InSbO4 in P-421m was studied in optB86b-vdW, where its cell volume per atom equals 12 A^3/atom.
Within DFT-PBE, CdZnTe2 in R3m is found to have a conduction-band effective mass of 0.06 mₑ.
Within DFT-PBEsol, MgAuSb in F-43m (remark: doubtful) is found to have an electronic DOS in a window of about ±0.4 eV centered on the Fermi energy of 0.172 states/eV per atom.
Within r2SCAN+rVV10, averaged at 300 K, FeAuSe2 in I-42d is found to have an average hole effective mass of 0.64 mₑ.
Within an independent-particle absorption spectrum (r2SCAN+rVV10, shifted to HSE06's gap), Sr2SiP4 in I-42d is found to have a birefringence at 589 nm of 0.393, a n at 589 nm of 3.39 and a calculated absorption onset relative to the band gap of 0.13 eV.
Within DFT-r2SCAN, CaRh6As4 in P-6m2 is found to have a D_calc of 9.31 g/cm^3, an E_hull (compound itself excluded from the hull) of -12 meV per atom, a cohesive energy of the solid of 4.91 eV atom⁻¹ and a total density of states (TDOS) at EF of 0.47 per eV per atom.
Ag2ZnSnS4 in I-4 was studied in r2SCAN+rVV10, where its magnetic moment equals 0.0 μB per atom.
Within DFT-HSE06, Ca2ScAsO6 in R-3 is found to have a heat of formation of -2.7 eV atom⁻¹.
RuVO5 in Cmcm was studied in r2SCAN+U, where its D_calc equals 3.60 g/cm^3 and its E_hull (compound itself excluded from the hull) equals 13 meV per atom.
Within DFT-PBE, neutral V_{O} (next to 2 Ti) in Pb2TiSnO6 in Amm2 (supercell of 30 atoms) is found to have an average nearest-neighbor outward relaxation at the defect site of 0.155 Å and a max. displacement of host atoms of 0.322 Å.
Within DFT-r2SCAN, Y2Pd6B in P4/mmm is found to have a heat of formation of -0.8 eV atom⁻¹.
B2 RhAl in Pm-3m (pressure: 6 GPa) was studied in DFT-PBEsol, where its cell volume per atom equals 13 A^3/atom.
LaPd5Au2 in P4/mmm was studied in r2SCAN+rVV10, where its occupied Au d-band center equals -3.88 eV.
Within DFT-r2SCAN, tetragonal PbTiO3 in P4mm (biaxial ε∥ = +1%, (001) plane) is found to have a cell volume per atom of 13 A^3/atom. Experiment gives unstrained PbTiO3 (P4mm) a volume of 12.66 Å³/atom (90 K, diffraction).
Within DFT (LDA), 2H-WTe2 in P63/mmc is found to have a calculated energy band gap of 0.8 eV. Experiment gives WTe2 (1T' monolayer, Pmn21) a band gap of 0.06 eV (monolayer, film, ARPES).
Within DFT-r2SCAN, LiMn2AsS in P4/nmm is found to have a maximum local moment m_max of 3.83 μ_B, a saturation magnetic polarisation Js of 0.00 T and an energy of the lowest non-ferromagnetic order relative to the ferromagnetic state of -518 meV per magnetic atom.